First-principles data

We ran PBEsol on InGa2BAs4 (Cm) (remark: without LO-TO splitting) and found that its ω_max(Γ) is 599 cm-1. We ran r2SCAN on NiRhAl2 (P4/mmm) and found that its formation energy from the elements is -0.9 eV/atom. We ran r²SCAN+rVV10 on NiCo3Se8 (C2/m) and found that its C46 is 8.5 GPa. When the (1 0 0) face of Cs3VO2S2 (Imm2) (film thickness 16.3 Å) is calculated with HISS, the E_vac − E_VBM is 4.9 eV. We ran r²SCAN+SOC on L12 FePd3 (external pressure of 10 GPa) and found that its density of electronic states g(E) within roughly 0.2 eV on either side of the Fermi level is 0.628 states/eV per atom, its maximum spin magnetic moment on a single atom is 3.463 Bohr magnetons and its highest atom-resolved orbital moment mL in absolute value is 0.057 Bohr magnetons. Experiment gives FePd3 (Pm-3m) at ambient pressure an ordered moment of 3 μB (for Fe, neutron diffraction). When La3Te2S (C2/m) is calculated with r²SCAN+rVV10, the bare plasma frequency ωpl is 2.69 eV, the root mean square (RMS) electron velocity on the Fermi surface is 4.45 ×10⁵ m/s, the ρλ is 32.0 ×10⁻¹⁶ Ω m², the minimum plasma energy ħω_p is 1.56 eV, the maximum Drude plasma frequency is 3.14 eV and the ρ0λ along the best axis is 24.3 ×10⁻¹⁶ Ω m². We ran r²SCAN+U shifted to the HSE06 gap on LiCdWF8 (I-4) and found that its refractive index at 589 nm (E ⊥ c) is 1.62 and its nc(589 nm) is 1.68. We ran r²SCAN+U+rVV10 shifted to the HSE06 gap on CsNpVI6 (P312) and found that its direct absorption onset at α = 1 μm⁻¹ is 4.53 eV, its theoretical absorption edge offset above Eg is 1.03 eV, its direct absorption onset at α = 10 μm⁻¹ is 4.63 eV, its α_direct at λ = 589 nm is 0.00 per μm and its ideal solar cell efficiency for a 0.5 μm thick absorber with direct absorption only is 0.2 %.